First-principles data

At the r2SCAN+U fit to orders, Monte Carlo level, rhombohedral lanthanum nickel manganite (R-3, rhombohedral) (transition: Curie) shows a Curie temperature by the fit to orders of 257 K. In the lab, La2NiMnO6 (P21/c) shows a Curie temperature of 288 K (roughly, by SQUID magnetometry, on a single crystal).